First-principles data

Sr2Ge2Bi (Cmmm) / isotropic Eliashberg theory in PBEsol / superconducting transition temperature from isotropic Eliashberg theory: 1.5 K
C15 LaRh2 / isotropic Eliashberg theory in PBEsol / superconducting transition temperature from isotropic Eliashberg theory: 0.0 K
tetragonal yttrium dicarbide (I4/mmm) / isotropic Eliashberg theory in r2SCAN / superconducting transition temperature from isotropic Eliashberg theory: 3.1 K [experiment: superconducting temperature 3.88 K (CaC2 type, approximate, earlier report)]
BaLaAu2Sb2 (P-3m1) / isotropic Eliashberg theory in PBEsol / superconducting transition temperature from isotropic Eliashberg theory: 1.0 K
Li2CuSi2 (I41/amd) / isotropic Eliashberg theory in PBEsol / superconducting transition temperature from isotropic Eliashberg theory: 0.0 K
TiTa2W (F-43m) / isotropic Eliashberg theory in PBEsol / superconducting transition temperature from isotropic Eliashberg theory: 10.2 K
Na2HgPb (F-43m) / isotropic Eliashberg theory in PBEsol / superconducting transition temperature from isotropic Eliashberg theory: 0.0 K
BaRh2P2 (I4/mmm) / isotropic Eliashberg theory in PBEsol / superconducting transition temperature from isotropic Eliashberg theory: 1.0 K [experiment: superconducting temperature 1 K (by resistivity and heat capacity, on single crystals)]
LaNi (Cmcm) / isotropic Eliashberg theory in PBEsol / superconducting transition temperature from isotropic Eliashberg theory: 1.4 K
WC-type NbN (P-6m2) / isotropic Eliashberg theory in PBEsol / superconducting transition temperature from isotropic Eliashberg theory: 0.0 K [experiment: NbN (Fm-3m): superconducting temperature 17.3 K]
Ti2RuIr (Fm-3m) / isotropic Eliashberg theory in PBEsol / superconducting transition temperature from isotropic Eliashberg theory: 14.3 K
Rh3Pb2Se2 (R-3m) / isotropic Eliashberg theory in PBEsol / superconducting transition temperature from isotropic Eliashberg theory: 0.5 K
PaGe (Fm-3m) / isotropic Eliashberg theory in PBEsol / superconducting transition temperature from isotropic Eliashberg theory: 0.0 K
Os2Pd2Be3 (I4/mmm) / isotropic Eliashberg theory in PBEsol / superconducting transition temperature from isotropic Eliashberg theory: 0.0 K
CuCdSb (F-43m) / isotropic Eliashberg theory in PBEsol / superconducting transition temperature from isotropic Eliashberg theory: 0.0 K
CaPd2P2 (I4/mmm) / isotropic Eliashberg theory in PBEsol / superconducting transition temperature from isotropic Eliashberg theory: 0.4 K [experiment: superconducting temperature 1 K (by heat capacity, on a single crystal)]